First-principles data

compound, symmetry, case, theory, remark, result
YbPd3B, No. 221, -, r2SCAN, -, Fermi-level DOS projected onto Yb 5d orbitals (per eV per Yb atom) 0.33; Fermi-level DOS projected onto Yb 4f orbitals (per eV per Yb atom) 3.93; Fermi-level DOS projected onto Pd 4d orbitals (per eV per Pd atom) 0.50; Fermi-level DOS projected onto B 2p orbitals (per eV per B atom) 0.98
TiMnCoGa, F-43m, -1.6% biaxial strain in the (001) plane, r2SCAN, doubtful, net magnetic moment μ 1.07 μ_B/atom
C13H9AuCl3N, P-1, -, r2SCAN+rVV10, -, formation energy relative to the convex hull 206 meV atom⁻¹; cohesive energy 5.04 eV per atom; crystal density 2.49 g/cm3; formation energy with SOC -0.084 eV per atom
Y4Ni3Ge12, No. 25, -, r2SCAN, -, calculated band-gap energy 0.00 eV
AgCrF6, No. 2, -, r2SCAN+U+rVV10, -, density-of-states mass of conduction electrons 7.2 mₑ; conduction band effective density of states Nc at 300 K 4.8e+20 per cm³; separation between the lowest conduction band and the next one of the same spin 0.22 eV; separation between the spin-up and spin-down conduction band minima 1.80 eV; valence-band hole effective mass 5.3 mₑ; DOS effective mass m*_DOS (holes) 5.3 mₑ
Y4Al2O9, No. 14, O self-interstitial, HSE06, -, ε(0/+) − Ev 0.92 eV; Ec − ε(0/+) 5.20 eV; ε(2-/0) − Ev 2.61 eV; Ec − ε(2-/0) 3.52 eV
Na3YF8, No. 71, -, HSE06, -, calculated band-gap energy 0.00 eV
Ag2ScCl5, No. 63, -, r2SCAN+rVV10, -, formation energy relative to the convex hull 78 meV atom⁻¹; cohesive energy 3.65 eV per atom; crystal density 3.46 g/cm3
MnNi5, Cmmm, -, MACE-MPA-0 (machine-learned potential), -, lowest zone-center optical phonon frequency (negative if imaginary) 159.2 cm^-1
K4NdDy3Te8, No. 166, -, HSE06, 4f levels left out, calculated electronic band gap Eg with SOC included 1.58 eV
TaMnB4, No. 191, -, r2SCAN, -, reflectance (λ = 450 nm) 48 %; reflectance (λ = 550 nm) 51 %; reflectance (λ = 633 nm) 50 %; reflectance (λ = 650 nm) 51 %
Hf(CN2)2, No. 60, Ni-on-Hf substitution, "the study of a defect (r2SCAN, against HSE06's band edges)", -, "E_form (mid-gap Fermi level, growth conditions favoring the defect) 2.77 eV"
C13H18N2O6, No. 2, -, r2SCAN+rVV10, -, mh* (∥ b) 1.2 mₑ
ZnSc2O4, No. 227, -, "a hybrid's calculation of manganese's light (HSE06 ΔSCF on r2SCAN+U's structure, scaled to measurement)", -, Eem(Mn²⁺) 2.476 eV
TiP2O6F2, No. 147, at a temperature of 300 K, r2SCAN+rVV10, -, phonon frequency below which 50% of the heat is carried 63 cm^-1; phonon frequency below which 90% of the heat is carried 348 cm^-1
C11H11ClFeSi, No. 9, -, r2SCAN+rVV10 shifted to the HSE06 gap, -, threshold energy for direct absorption of 1 per micrometer 5.04 eV; calculated absorption onset relative to the band gap 0.01 eV; threshold energy for direct absorption of 10 per micrometer 5.17 eV; α_direct at λ = 589 nm 0.00 per μm; η_max of an ideal 0.5 μm thick solar cell (direct transitions only) 0.0 %